DFT results

PET-MAD, harmonic, at constant volume, on a structure that the potential relaxed and DFT didn't predicts that Ag2PtZrO5 [Pnma] has a constant-volume heat capacity CV at 298 K (MLIP, harmonic approximation) of 180.0 J/(mol K).
r²SCAN+U gives SrMgCr(PO4)2 [P-1] an isochoric heat capacity CV at T = 50 K of 31 J/(mol K), an isochoric heat capacity CV at T = 100 K of 91 J/(mol K), an isochoric heat capacity CV at T = 200 K of 172 J/(mol K), an isochoric heat capacity CV at T = 298 K of 218 J/(mol K), an isochoric heat capacity CV at T = 600 K of 285 J/(mol K) and an isochoric heat capacity CV at T = 1000 K of 308 J/(mol K).
r²SCAN+rVV10 predicts that Sr2CaScSe4 [P2/m] has a distance to the convex hull of 68 meV/atom, a cohesive energy (E_coh) of 4.82 eV atom⁻¹, a DOS at the Fermi level of 0.31 per eV per atom, a band-structure Sommerfeld coefficient γ_band of 5.92 mJ/(mol K²) and a theoretical density of 4.58 g/cm^3.
r2SCAN predicts that Y3C2 [R-3c] has a distance to the convex hull of 97 meV/atom, a cohesive energy (E_coh) of 5.86 eV atom⁻¹, a DOS at the Fermi level of 0.40 per eV per atom, a band-structure Sommerfeld coefficient γ_band of 4.75 mJ/(mol K²) and a theoretical density of 4.91 g/cm^3.
r2SCAN gives GdAlO3 perovskite a V(300 K) of 10.48 Å^3/atom, a ρ(300 K) of 7.36 g/cm^3, a bulk modulus K0 in the static approximation of 202 GPa, a bulk modulus of elasticity at 0 K of 196 GPa, a bulk modulus of elasticity at room temperature of 194 GPa and a constant-pressure heat capacity at room temperature of 93.0 J/(mol K). Experimentally, GdAlO3 (Pnma) has a volume of 10.38 Å³/atom (295 K, diffraction), a density of 7.44 g/cm³ (perovskite) and a bulk modulus of 191 GPa (orthorhombic perovskite, single crystal, single-crystal XRD).
r2SCAN gives Ni5Cu7 [Cmmm] a distance to the convex hull of 40 meV/atom, a cohesive energy (E_coh) of 4.17 eV atom⁻¹, a DOS at the Fermi level of 0.67 per eV per atom, a band-structure Sommerfeld coefficient γ_band of 18.8 mJ/(mol K²) and a theoretical density of 9.30 g/cm^3.
r2SCAN gives CuB2O4 [I-42d] an isochoric heat capacity CV at T = 50 K of 6.3 J/(mol K), an isochoric heat capacity CV at T = 100 K of 24.5 J/(mol K), an isochoric heat capacity CV at T = 200 K of 60.9 J/(mol K), an isochoric heat capacity CV at T = 298 K of 91.7 J/(mol K), an isochoric heat capacity CV at T = 600 K of 141.4 J/(mol K) and an isochoric heat capacity CV at T = 1000 K of 161.0 J/(mol K).
r2SCAN predicts that V3W6Mo [P-1] has a distance to the convex hull of 23 meV/atom, a cohesive energy (E_coh) of 6.82 eV atom⁻¹, a DOS at the Fermi level of 0.45 per eV per atom, a band-structure Sommerfeld coefficient γ_band of 10.7 mJ/(mol K²), a theoretical density of 14.87 g/cm^3 and an E_form (SOC) of -0.068 eV atom⁻¹.
r2SCAN gives TiNiPdCu [I-4m2] a distance to the convex hull of 35 meV/atom, a cohesive energy (E_coh) of 4.74 eV atom⁻¹, a DOS at the Fermi level of 0.43 per eV per atom, a band-structure Sommerfeld coefficient γ_band of 4.08 mJ/(mol K²) and a theoretical density of 8.86 g/cm^3.
PBEsol+DMFT gives VNbCN [C2/m] (3 GPa) a linear specific heat coefficient γ of 4.400 mJ/(mol K²).
r²SCAN+rVV10 gives C2H6O [Pc] a phonon entropy at 50 K of 12.6 J/(mol K), a phonon entropy at 100 K of 35.1 J/(mol K), a phonon entropy at 200 K of 69.3 J/(mol K), a phonon entropy at 298 K of 95.4 J/(mol K), a phonon entropy at 600 K of 162.9 J/(mol K) and a phonon entropy at 1000 K of 235.8 J/(mol K).
r²SCAN+rVV10 gives K2Pd3Se4 [Fddd] a phonon entropy at 50 K of 57.6 J/(mol K), a phonon entropy at 100 K of 146.7 J/(mol K), a phonon entropy at 200 K of 276.3 J/(mol K), a phonon entropy at 298 K of 360.0 J/(mol K), a phonon entropy at 600 K of 513.9 J/(mol K) and a phonon entropy at 1000 K of 627.3 J/(mol K).
PET-OMAD-S (machine-learned potential) gives CuNb2Sb3 [P-4m2] a lowest Γ-point phonon frequency excluding acoustic modes (imaginary reported as negative) of 88.60 cm⁻¹, a directionally averaged linear coefficient of thermal expansion (CTE) at room temperature of 8.973 ×10⁻⁶ K⁻¹, a Grüneisen coefficient at a temperature of 300 K of 1.655, a heat capacity at constant pressure (300 K) of 144.18 J/(mol K) and a standard entropy at 298.15 K of 204.66 J/(mol K).
r2SCAN gives MgPt5As [P4/mmm] a phonon entropy at 50 K of 33.6 J/(mol K), a phonon entropy at 100 K of 99.4 J/(mol K), a phonon entropy at 200 K of 197.4 J/(mol K), a phonon entropy at 298 K of 262.5 J/(mol K), a phonon entropy at 600 K of 381.5 J/(mol K) and a phonon entropy at 1000 K of 469.7 J/(mol K).
r2SCAN predicts that scheelite-type CaCrO4 has a phonon entropy at 50 K of 6.0 J/(mol K), a phonon entropy at 100 K of 28.2 J/(mol K), a phonon entropy at 200 K of 76.2 J/(mol K), a phonon entropy at 298 K of 115.8 J/(mol K), a phonon entropy at 600 K of 202.2 J/(mol K) and a phonon entropy at 1000 K of 273.6 J/(mol K). When CaCrO4 (I41/amd) is measured, the standard entropy is 134 J/(mol K) (single crystal, 298 K).
r2SCAN gives i-MAX Sc2Mo4Al3C3 a distance to the convex hull of 0.0 meV/atom, a cohesive energy (E_coh) of 5.81 eV atom⁻¹, a DOS at the Fermi level of 0.60 per eV per atom, a band-structure Sommerfeld coefficient γ_band of 16.8 mJ/(mol K²) and a theoretical density of 5.76 g/cm^3.
a learned potential, quasi-harmonic to first order, at constant pressure, on a structure that the potential relaxed and DFT didn't predicts that Ba2MgWO6 [Fm-3m] has a Cp at room temperature (MLIP) of 201 J/(mol K).
r2SCAN predicts that VMn3Ni12 [P4/mmm] has a distance to the convex hull of 6 meV/atom, a cohesive energy (E_coh) of 4.59 eV atom⁻¹, a DOS at the Fermi level of 0.55 per eV per atom, a band-structure Sommerfeld coefficient γ_band of 20.8 mJ/(mol K²) and a theoretical density of 8.60 g/cm^3.
PBEsol+DMFT predicts that Mn6AlGa2B6 [C2/m] has a linear specific heat coefficient γ of 56.10 mJ/(mol K²).
r2SCAN gives Pd3Zn [I4/mmm] a distance to the convex hull of 24 meV/atom, a cohesive energy (E_coh) of 3.78 eV atom⁻¹, a DOS at the Fermi level of 0.56 per eV per atom, a band-structure Sommerfeld coefficient γ_band of 5.32 mJ/(mol K²) and a theoretical density of 10.99 g/cm^3.
r²SCAN+rVV10 gives Bi2MnSe4 [C2/m] a phonon entropy at 50 K of 53.9 J/(mol K), a phonon entropy at 100 K of 132.3 J/(mol K), a phonon entropy at 200 K of 238.7 J/(mol K), a phonon entropy at 298 K of 305.9 J/(mol K), a phonon entropy at 600 K of 426.3 J/(mol K) and a phonon entropy at 1000 K of 514.5 J/(mol K).
r2SCAN gives Sr4SSe3 [P4/mmm] a lowest Γ-point phonon frequency excluding acoustic modes (imaginary reported as negative) of 50.88 cm⁻¹, a directionally averaged linear coefficient of thermal expansion (CTE) at room temperature of 14.01 ×10⁻⁶ K⁻¹, a basal-plane linear expansion coefficient α⊥ at room temperature of 14.46 ×10⁻⁶ K⁻¹, a linear expansion coefficient α∥c at room temperature of 13.11 ×10⁻⁶ K⁻¹, a Grüneisen coefficient at a temperature of 300 K of 1.468 and a heat capacity at constant pressure (300 K) of 196.48 J/(mol K).
PBEsol+DMFT predicts that CoNiCuAl3 [P4mm] has a linear specific heat coefficient γ of 9.834 mJ/(mol K²).
r2SCAN predicts that RhAsS [P213] has a lowest Γ-point phonon frequency excluding acoustic modes (imaginary reported as negative) of 145.9 cm⁻¹, a directionally averaged linear coefficient of thermal expansion (CTE) at room temperature of 6.854 ×10⁻⁶ K⁻¹, a Grüneisen coefficient at a temperature of 300 K of 1.434, a heat capacity at constant pressure (300 K) of 66.42 J/(mol K) and a standard entropy at 298.15 K of 70.53 J/(mol K).
r2SCAN gives ScZrGa [Fmmm] a distance to the convex hull of 74 meV/atom, a cohesive energy (E_coh) of 4.65 eV atom⁻¹, a DOS at the Fermi level of 0.89 per eV per atom, a band-structure Sommerfeld coefficient γ_band of 6.27 mJ/(mol K²) and a theoretical density of 5.50 g/cm^3.
PBEsol+DMFT predicts that Ta2WRh [Fm-3m] has a linear specific heat coefficient γ of 8.944 mJ/(mol K²).
r2SCAN predicts that Mg2Ni2Al [C2/c] has a distance to the convex hull of 94 meV/atom, a cohesive energy (E_coh) of 3.53 eV atom⁻¹, a DOS at the Fermi level of 0.33 per eV per atom, a band-structure Sommerfeld coefficient γ_band of 3.95 mJ/(mol K²) and a theoretical density of 4.22 g/cm^3.
r²SCAN+U gives In3CrO6 [R-3] an isochoric heat capacity CV at T = 50 K of 25 J/(mol K), an isochoric heat capacity CV at T = 100 K of 73 J/(mol K), an isochoric heat capacity CV at T = 200 K of 152 J/(mol K), an isochoric heat capacity CV at T = 298 K of 193 J/(mol K), an isochoric heat capacity CV at T = 600 K of 233 J/(mol K) and an isochoric heat capacity CV at T = 1000 K of 243 J/(mol K).
r2SCAN gives SrAgAl [P21/c] a distance to the convex hull of 19 meV/atom, a cohesive energy (E_coh) of 3.03 eV atom⁻¹, a DOS at the Fermi level of 0.45 per eV per atom, a band-structure Sommerfeld coefficient γ_band of 3.18 mJ/(mol K²) and a theoretical density of 4.77 g/cm^3.
r2SCAN gives Nb6RhSb [Pm-3] a distance to the convex hull of 93 meV/atom, a cohesive energy (E_coh) of 6.07 eV atom⁻¹, a DOS at the Fermi level of 1.30 per eV per atom, a band-structure Sommerfeld coefficient γ_band of 24.48 mJ/(mol K²), a theoretical density of 9.15 g/cm^3 and an E_form (SOC) of -0.248 eV atom⁻¹.
r2SCAN predicts that MgNi4Cu [F-43m] has a distance to the convex hull of 87 meV/atom, a cohesive energy (E_coh) of 4.03 eV atom⁻¹, a DOS at the Fermi level of 0.65 per eV per atom, a band-structure Sommerfeld coefficient γ_band of 9.12 mJ/(mol K²) and a theoretical density of 7.43 g/cm^3.
r2SCAN predicts that HfTaMn [Imma] has a distance to the convex hull of 38 meV/atom, a cohesive energy (E_coh) of 5.91 eV atom⁻¹, a DOS at the Fermi level of 0.78 per eV per atom, a band-structure Sommerfeld coefficient γ_band of 5.55 mJ/(mol K²), a theoretical density of 13.25 g/cm^3 and an E_form (SOC) of -0.068 eV atom⁻¹.